monoclinic Sr-Zn-Ga compound Sr$_{3}$Zn$_{4}$Ga$_{2}$ (C2/m, #12) was studied in r2SCAN, where its stiffness coefficient c$_{44}$ equals 30.4 GPa, its stiffness coefficient c$_{55}$ equals 15.2 GPa, its stiffness coefficient c$_{66}$ equals 22.1 GPa, its stiffness coefficient c$_{15}$ equals -1.3 GPa, its stiffness coefficient c$_{25}$ equals 6.5 GPa and its stiffness coefficient c$_{35}$ equals -7.3 GPa.

NaNiSbO4 (Imma) was studied in r2SCAN (remark: the crystal is unstable), where its energy liberated by reaction with solid Al equals 5.54 eV per Al atom.

A K vacancy in antiperovskite K$_{3}$OI (at the allowed chemical potentials that minimize its formation energy) was studied in r²SCAN+rVV10 with HSE06 band edges (remark: further charges may be stable), where its formation energy with the Fermi level at midgap equals 0.61 eV.

Within r2SCAN, cubic magnesium rhodium boride (Mg$_{8}$Rh$_{4}$B) (Fd$\bar{3}$m, #227) is found to have a DOS at the Fermi level of 0.41 per eV per atom.

rhombohedral lithium gadolinium selenide (LiGdSe$_{2}$) (R$\bar{3}$m, #166) was studied in r2SCAN, where its Li c-axis RMS displacement at 298 K equals 0.189 angstrom, its root-mean-square displacement of lithium perpendicular to the c axis at 298 K equals 0.220 angstrom, its Gd c-axis RMS displacement at 298 K equals 0.111 angstrom, its root-mean-square displacement of gadolinium perpendicular to the c axis at 298 K equals 0.087 angstrom, its Se c-axis RMS displacement at 298 K equals 0.097 angstrom and its root-mean-square displacement of selenium perpendicular to the c axis at 298 K equals 0.096 angstrom.

MoO2-type TcO$_{2}$ (for T = 600 K) was studied in r2SCAN, where its frequency ω at which the normalized cumulative κ$_{L}$ reaches 50% equals 103 1/cm and its frequency ω at which the normalized cumulative κ$_{L}$ reaches 90% equals 243 1/cm.

Within r2SCAN, trigonal CsDy(SeO$_{4}$)$_{2}$ (P$\bar{3}$, #147) is found to have an energy spacing of the two uppermost valence bands of 0.00 eV.

orthorhombic K-Li-Bi compound KLi$_{2}$Bi (Pmmn, #59) was studied in r2SCAN, where its direction-averaged hole mass m$_{h}$ (harmonic mean) equals 0.255 m_e and its maximum zone-centre phonon frequency ω$_{max}$ of the modelled cell equals 379.6 1/cm.

Within HSE06+D3, orthorhombic gallium telluride (Ga$_{2}$Te$_{5}$) (Cmc2$_{1}$, #36) is found to have a calculated electronic band gap of 1.30 eV. In experiments on Ga2Te5 (I4/m), the smallest direct gap is 1.36 eV (film, optical absorption corrected for scattering).

Ca3LaSn2 (Pmc21) was studied in r2SCAN, where its DOS at the Fermi level equals 0.43 per eV per atom.

Within r2SCAN, Ca4PtSn3 (Pmm2) is found to have a σ$_{abs}$/V for a small spherical nanoparticle in water at λ = 400–700 nm of 17 μm²/μm³ and a σ$_{abs}$/V for a small spherical nanoparticle in water at λ = 700–1350 nm of 7.7 μm²/μm³.

Within r2SCAN, cubic scandium gallium carbide (Sc$_{6}$Ga$_{2}$C) (Fm$\bar{3}$m, #225) is found to have a mean local plus induced spin moment per Sc atom of 0.19 μ_B and a mean local plus induced spin moment per C atom of 0.04 μ_B.

Y2WIr3 (P63/mmc) was studied in r2SCAN, where its DOS at the Fermi level equals 0.81 per eV per atom.

A 2D slab of tin mercury selenide (SnHgSe$_{2}$) (180°-twisted bilayer, Se-on-Sn stacking) was studied in r²SCAN+D3(BJ), where its bilayer binding energy equals 0.280 J m⁻².

Within r2SCAN, monoclinic calcium lead uranium oxide (CaPb$_{2}$UO$_{6}$) (P2$_{1}$/c, #14) is found to have a V/N of 15.7 Å³/atom.

PdS2Cl6 (P-1) was studied in r²SCAN+rVV10, where its palladium 4d occupation number per atom equals 8.8, its band center ε_4d − E$_{VBM}$ of occupied Pd states equals -2.08 eV, its sulfur 3p occupation number per atom equals 3.6, its chlorine 3p occupation number per atom equals 5.2 and its band center ε_3p − E$_{VBM}$ of occupied Cl states equals -2.95 eV.

tetragonal La-Pd-Au compound LaPd$_{2}$Au$_{4}$ (I4/mmm, #139) was studied in r2SCAN, where its resistivity–mean free path product along the worst axis equals 34.9 ×10⁻¹⁶ Ω m².

monoclinic P$_{2}$H$_{4}$I$_{3}$ (C2/c, #15) was studied in r²SCAN+rVV10, where its DOS at the Fermi level equals 0.035 per eV per atom.

Ir on a ZnTe(001) substrate was studied in r²SCAN with HSE06 band edges (remark: this method failed a lab check: a barrier's change between two contacts on one III–V crystal; this method failed a lab check: a barrier's change between two nitrides or other such compounds on Si or Ge), where its n-type Schottky barrier equals 1.52 eV and its p-type Schottky barrier equals 0.438 eV.

Within LDA, tetragonal N (P4$_{2}$/mnm, #136) (at a pressure of 2 GPa) is found to have an average electron effective mass of 1.03 m_e.

Within r2SCAN, BaTiCuAs2 (I-4m2) is found to have a stiffness coefficient c$_{11}$ of 117 GPa, a stiffness coefficient c$_{12}$ of 34.0 GPa, a stiffness coefficient c$_{13}$ of 41.0 GPa, a stiffness coefficient c$_{33}$ of 92.0 GPa, a stiffness coefficient c$_{44}$ of 29.0 GPa and a stiffness coefficient c$_{66}$ of 40.3 GPa.

trigonal Ni(N$_{2}$H$_{4}$)$_{3}$(NO$_{3}$)$_{2}$ (P$\bar{3}$c1, #165) was studied in r²SCAN+rVV10, where its energy above the ground-state hull equals 377 meV/atom, its energy of cohesion equals 3.63 eV atom⁻¹ and its crystallographic density D$_{x}$ equals 2.24 g cm⁻³.

Within r2SCAN, MgSnH6 (R-3) is found to have a V/N of 10.8 Å³/atom.

Within r2SCAN, monoclinic Cu$_{2}$HgSiTeS$_{3}$ (Cm, #8) (for T = 300 K) is found to have a lattice component of thermal conductivity (κ$_{l}$) of 0.87 W/(m·K), an isotopically pure lattice thermal conductivity of 0.88 W/(m·K), a κ$_{L}$ at 100 nm grain size of 0.67 W/(m·K), a phonon thermal diffusivity of 0.49 mm²/s, a volumetric heat capacity at constant volume of 1.77 MJ/(m³ K) and a heat-capacity-weighted anharmonic linewidth-to-frequency ratio in percent of 4.9.

Within r2SCAN, orthorhombic Sc-Co-Rh-Ga compound Sc$_{2}$CoRhGa$_{4}$ (Amm2, #38) is found to have a principal EFG component V$_{zz}$ at the Co site of 2.79 ×10²¹ V/m², a (V$_{xx}$ − V$_{yy}$)/V$_{zz}$ at the Co site of 0.10, a magnitude of C$_{Q}$(Co) of 28.4 MHz, a highest-frequency Co NQR line of 6.08 MHz, a principal EFG component V$_{zz}$ at the Rh site of -3.36 ×10²¹ V/m² and a (V$_{xx}$ − V$_{yy}$)/V$_{zz}$ at the Rh site of 0.67.

Within r2SCAN, Sc4Ni2PdIn (R-3m) is found to have a scandium 3d occupation number per atom of 1.8, a centre of gravity of the occupied Sc 3d states with respect to the Fermi energy of -2.03 eV, a nickel 3d occupation number per atom of 8.9, a centre of gravity of the occupied Ni 3d states with respect to the Fermi energy of -1.76 eV, a palladium 4d occupation number per atom of 9.3 and a centre of gravity of the occupied Pd 4d states with respect to the Fermi energy of -3.92 eV.

Within r²SCAN+U, a (20$\bar{1}$) slab of monoclinic strontium titanium oxide (Sr$_{2}$Ti$_{6}$O$_{13}$) (C2/m, #12) (top layer O, then O and Sr, from the bulk band edges) is found to have a VBM depth below vacuum of 3.61 eV.

Within HSE06, trigonal Rb$_{3}$Er(PO$_{4}$)$_{2}$ (P$\bar{3}$m1, #164) is found to have a high-frequency dielectric constant of 2.58, a refractive index n of 1.61, a n$_{max}$ − n$_{min}$ of 0.030, a sub-gap reflectivity R of 0.054 and an electronic contribution to the polarizability of 18.5 Å³ per formula unit.

MgPd7As2 (I4/mmm) was studied in r2SCAN, where its critical temperature T$_{c}$ (Coulomb pseudopotential μ* = 0.10) equals 0.00 K and its critical temperature T$_{c}$ (Coulomb pseudopotential μ* = 0.16) equals 0.00 K.

Within HISS, a neutral Pt-on-La antisite defect in tetragonal La-Pt-Au-Sn compound La$_{2}$Pt$_{4}$AuSn$_{3}$ (P$\bar{4}$m2, #115) (30-atom supercell) is found to have a D(E) averaged from about 0.4 eV below to about 0.4 eV above E$_{F}$ of 0.443 states/eV per atom.

Within r2SCAN, tetragonal Ti-Ta-W compound TiTaW$_{6}$ (P4/mmm, #123) is found to have a shear modulus of 102 GPa, a Young's modulus (Y) of 273 GPa, a Poisson's ratio of 0.33, a crystallographic density D$_{x}$ of 17.2 g cm⁻³, a bulk modulus of 276 GPa and a universal elastic anisotropy index of 0.09.

Within r2SCAN, cubic Ce-In compound Ce$_{3}$In (Pm$\bar{3}$m, #221) is found to have a reflectance at a wavelength of 450 nm of 56 %, a reflectance at a wavelength of 550 nm of 61 %, a reflectance at a wavelength of 633 nm of 66 % and a reflectance at a wavelength of 650 nm of 65 %.